Calculated properties

At the r²SCAN level, the 193Ir Mössbauer resonance in tetragonal intermetallic Ir5Ga4Al (P4/mmm) shows an average Mössbauer isomer shift (IS) referenced to iridium metal of -1.07 mm/s.
According to r²SCAN, rhombohedral Cl1 N1 Sr2 (R-3m) has a high-frequency edge of the phonon DOS of 452 1/cm, a frequency of the highest longitudinal optical (LO) mode at the Γ point of 452 1/cm, a mean vibrational frequency of 182 1/cm, a Debye temperature from the first moment of the phonon density of states of 349 K, a largest frequency gap in the phonon band structure of 16 1/cm and a ZPE of 33.8 meV per atom.
At the r²SCAN level, CuSnAs (P3m1) shows an occupation n_4s per As atom of 1.7, an occupied As 4s band center relative to the Fermi level of -11.06 eV, an occupation n_4p per As atom of 3.8 and an occupied As 4p band center relative to the Fermi level of -3.36 eV.
At the SCAN level, VRh (P4/mmm) (at 6 GPa) shows a volume per atom of 13.0 Å³/atom. In the lab, VRh (P4/mmm) at ambient pressure shows a volume of 13.58 Å³/atom (diffraction).
At the r²SCAN level, B19 NbPt (sheared by +3% between the [001] and [100] axes) shows a computed bandgap energy of 0.00 eV. In experiments on unstrained NbPt (phase not stated), the band gap is 0 eV (a metal, no gap).
At the r²SCAN level, ScRu3Ga2 (Cmmm) shows a volume-normalized absorption cross section of a small nanosphere in water (400–700 nm) of 12 μm²/μm³ and a volume-normalized absorption cross section of a small nanosphere in water (700–1350 nm) of 7.4 μm²/μm³.
According to r²SCAN, hexagonal scandium rhodium indium germanide (Sc3RhIn3Ge2) (P-62m) has a volume per atom of 19.8 Å³/atom.
At the r²SCAN level, trigonal hafnium carbide (Hf6C) (P-31m) shows a resistivity × MFP, worst axis of 32.5 ×10⁻¹⁶ Ω m².
At the r²SCAN level, hexagonal calcium palladium germanide (Ca2PdGe3) (P6/mmm) shows an intrinsic resistivity at 300 K of 30.0 micro-ohm cm.
At the r²SCAN level, hexagonal MnNiGa (P6_3/mmc) shows a width of the hyperbolic frequency range of 0.00 eV and a ⟨ε_2^inter⟩ (800–2500 nm) of 13.
At the r2SCAN with HSE06 band edges level, the H_i defect in hexagonal InGaO3 (P6_3/mmc) shows a (0/+1) charge transition level above the VBM of 3.25 eV and a (0/+1) charge transition level below the CBM of 0.02 eV.
According to HSE, the (010) surface of monoclinic KOH·4H2O (P2_1/c) (top layer H, then H and O, from the bulk band edges) has a valence band maximum below the vacuum level of 6.84 eV.